Simulation summary

At the r²SCAN+rVV10 level, La5STe5 in C2/m, monoclinic shows an absorptive part of the interband relative permittivity at 3 eV of 4.3 and an absorptive part of the interband relative permittivity at 5 eV of 8.0.
At the DFT (r2SCAN) level, ordered Hf0.75Ti0.25C in Pm-3m, cubic shows a mass per unit volume of 10.95 g/cm^3, an energy relative to competing phases of 47 meV per atom, a cohesive energy of 7.79 eV/atom and a density of states at the Fermi level of 0.12 per eV per atom.
At the DFT (r2SCAN) level, LaMg2ZnP3 in P63/mmc shows a vibrational frequency with the highest IR intensity of 282 cm^-1, an intensity of the strongest IR band of 2478 km/mol, a ΣI_IR of 4373 km/mol and a highest infrared-active longitudinal optical mode frequency of 423 cm^-1.
According to DFT (r2SCAN), the (11-23) surface plane of Y3MoO6 (yttrium molybdenum oxide) in R-3, rhombohedral has a surface formation energy of 1.36 J/m2.
At the DFT (r2SCAN) level, Ge3O9RbTa in P-6c2, hexagonal shows a bandgap pressure coefficient αP of 60.5 meV/GPa, a calculated hydrostatic deformation potential of the gap (dE_g/dlnV) of -4.25 eV, a calculated direct band gap deformation potential ∂Eg,dir/∂ln V of -4.65 eV and a bulk modulus (K) of 70.3 GPa.
According to DFT (r2SCAN), thiospinel CuS4Ti2 in Fd-3m, cubic has an elastic tensor component C11 of 145 GPa, an elastic tensor component C12 of 77.0 GPa and an elastic tensor component C44 of 46.1 GPa.
At the DFT (r2SCAN) level, RhB (rhodium boride) in P-6m2, hexagonal shows a mass per unit volume of 9.10 g/cm^3, an energy relative to competing phases of 153 meV per atom, a cohesive energy of 6.10 eV/atom and a density of states at the Fermi level of 0.35 per eV per atom.
According to PET-OMat-S (machine-learned potential), ordered SnS0.375Se0.125Te0.5 in R-3m, rhombohedral has a C44 of 38.41 GPa, an isotropic Poisson ratio (VRH) of 0.297, a longitudinal wave velocity of the polycrystalline aggregate of 3.561 km/s, a transverse elastic wave velocity in the polycrystal of 1.912 km/s and an elastic Debye temperature θD of 206.6 K.
According to DFT (r2SCAN), the Ba-Mg-Sn compound BaMg4Sn2 in P42/mnm, tetragonal has a bulk modulus B of 41 GPa.
At the hybrid DFT (HSE06) level, melt-quenched amorphous Si0.07As0.14S0.79 (remark: a learned potential made the glass) shows a calculated band gap (tail states excluded) of 3.098 eV.
At the r²SCAN with HSE06 band edges level, the point defect H_i in RhSbSe in P213, cubic (defect formation energy minimized over growth conditions) shows a defect formation energy ΔHD,q (q = +1, EF = EV) of 0.69 eV, a defect formation energy ΔHD,q (q = 0, EF = EV) of 1.83 eV and a defect formation energy ΔHD,q (q = -1, EF = EV) of 3.08 eV.
At the DFT (r2SCAN) level, the Sc-W-Mo compound ScWMo2 in Imm2, orthorhombic shows a wavelength of the reflectance dip of 400 nm and a dip reflectance of 53 %.
According to vdW-DF2, the neutral point defect S_Se (site 5 of 5) in Hf2SSe5Ta in P3m1, trigonal (pure-element reservoirs, 36-atom supercell) (remark: doubtful: it includes the strain energy of another functional's geometry) has an E_form of -0.85 eV.
At the r²SCAN shifted to the HSE06 gap + SOC level, ILiPbSe in R3m, rhombohedral shows a calculated absorption onset relative to the band gap of 0.01 eV, a lowest photon energy with direct absorption coefficient α_dir ≥ 10 μm⁻¹ of 2.59 eV, a linear absorption coefficient (direct transitions, 589 nm) of 3.0 per μm and an ideal solar cell efficiency η (thickness L = 0.5 μm, direct absorption) of 26.2 %.
According to hybrid DFT (HSE06), BaZrTeO6 in P312 has a calculated minimum direct energy gap of 4.37 eV.
According to SevenNet-l3i5 (machine-learned potential), the V-Pd compound V5Pd in Cmmm, orthorhombic (ε_[001] = -1.5%, uniaxial) has an elastic strain energy of 1.132 meV per atom and a σ (uniaxial, tension positive) of -1.782 GPa.
At the r²SCAN+rVV10 with HSE06 band edges level, the point defect S_Cd in ordered CdTe0.2S0.8 in I-4m2, tetragonal (Wyckoff position 4e at (0, 0, 0.19)) shows a ZPL energy for hole capture by the -2 charge state of 1.13 eV, a relaxation energy E_rel (hole capture, initial charge -2) of 0.25 eV, a mean phonon energy ħω for hole capture at q = -2 of 21 meV, a lower bound on the Huang–Rhys factor S for hole capture in charge state -2 of 11.6, a classical hole capture barrier (q = -2) of 0.80 eV and an emission peak energy for radiative hole capture in charge state -2 of 0.89 eV.
According to r²SCAN+rVV10, Ca10Bi3Sb3 (calcium bismuth antimonide) in P-62m, hexagonal has a Bi 6s PDOS per atom integrated over occupied states of 1.8, a bismuth 6s band centre (filled states only, Fermi level at zero) of -11.27 eV, a Bi 6p PDOS per atom integrated over occupied states of 4.9, a bismuth 6p band centre (filled states only, Fermi level at zero) of -2.66 eV, a Sb 5s PDOS per atom integrated over occupied states of 1.8 and an antimony 5s band centre (filled states only, Fermi level at zero) of -9.62 eV.
At the hybrid DFT (HSE06) level, the point defect C_i in melt-quenched amorphous In–Ga–Zn–O (14.3 at.% In, 14.3 at.% Ga, 14.3 at.% Zn and 57.1 at.% O) (mean value for the sites sampled) (remark: this method missed its lab check; a learned potential made the glass; only 3 of 6 sites gave a value) shows an Et − EV, vertical transition -2 → -1 of 2.09 eV and a vertical charge transition level below the CBM, charge -2 to -1 of 0.61 eV.
At the r²SCAN+D3(BJ) level, InSe in R-3m shows a lowest optical phonon frequency at Γ (imaginary shown as negative) of 40.93 cm^-1.
According to DFT (r2SCAN), SrCa2Zn2In2 in R-3m has an absorptive part of the interband relative permittivity at 0.5 eV of 22, an absorptive part of the interband relative permittivity at 0.75 eV of 18, an absorptive part of the interband relative permittivity at 1 eV of 9.9, an absorptive part of the interband relative permittivity at 1.25 eV of 17, an absorptive part of the interband relative permittivity at 1.5 eV of 32 and an absorptive part of the interband relative permittivity at 2 eV of 25.
At the r²SCAN+rVV10 level, C9H20Br4ClN in I-4 shows a N-site Vzz of -0.06 ×10²¹ V/m², an asymmetry parameter of the electric field gradient at N of 0.00, an unsigned quadrupole coupling constant (QCC) of N of 0.029 MHz, a highest-frequency N NQR line of 0.022 MHz, a Br-site Vzz of 83.8 ×10²¹ V/m² and an asymmetry parameter of the electric field gradient at Br of 0.02.
At the r²SCAN+rVV10 level, Fd-3m MgAl2O4(100) on Pnma SrHfO3(010), fit 2 shows a shortest distance across the interface of 1.85 angstrom.
In the lab, Rb2CuVS4 (Fddd) shows a volume of 26.55 Å³/atom (293 K, diffraction). At the vdW-DF-cx level, Rb2CuVS4 (rubidium copper vanadium sulfide) in Fddd, orthorhombic shows a mean atomic volume of 25.8 Å³ per atom.
According to DFT (r2SCAN), SrSn4 in Imma has an ε1 at 633 nm of -19 and an imaginary part of the dielectric function at 633 nm of 23.
At the r²SCAN with HSE06 band edges level, the point defect V_S in SrS3 (strontium sulfide) in P-421m, tetragonal (4e position (0.18, 0.68, 0.47), grown under conditions most conducive to this defect) (remark: further charges may be stable) shows an E_form (EF at midgap) of 0.86 eV.
According to DFT (r2SCAN), LaTiNbGe2 in I-4m2 has a bulk modulus B of 105 GPa.
Experimentally, Pt (Fm-3m) has a mean surface energy of 2.28 J/m² (at the melting point). At the TM level, the (1 1 0) surface plane of face-centered cubic Pt (9.7 Å thick layer) shows a surface formation energy of 2.54 J/m2.
At the DFT (r2SCAN) level, Al2CrIr2PdTi2 in P-4m2, tetragonal shows a magnetic moment on the titanium atom of -0.28 μB, a magnetic moment on the chromium atom of 1.89 μB and a magnetic moment on the palladium atom of -0.10 μB.
According to DFT (r2SCAN), Al2O9Se3 in P63/m, hexagonal has a G-modulus of 26.8 GPa, an elastic modulus of 66.6 GPa, a Poisson's ratio ν of 0.24, a mass per unit volume of 3.90 g/cm^3, a bulk modulus (K) of 39.8 GPa and an AU of 2.4.
According to r²SCAN+rVV10 with HSE06 band edges, the point defect F_O in C12H6Li2O4 in P21/c, monoclinic (Wyckoff position 4e at (0.1, 0.67, 0.57)) (remark: further charges may be stable) has a PL FWHM (300 K, hole capture, initial charge 0) of 0.55 eV.
According to r²SCAN + SOC, the V-Co-Ni compound VCoNi14 in Amm2, orthorhombic has an orbital moment μL of Co for spins parallel to the c axis of 0.058 μB, a V orbital magnetic moment (spin quantization axis along b) of -0.006 μB and a Co orbital magnetic moment (spin quantization axis along b) of 0.066 μB.